tetragonal C6H2Ag2N2O4 (P4_3, #78) by r²SCAN+rVV10 → volume 10 Å^3/atom; vs experimental value: volume 11.03 Å³/atom (293 K, diffraction)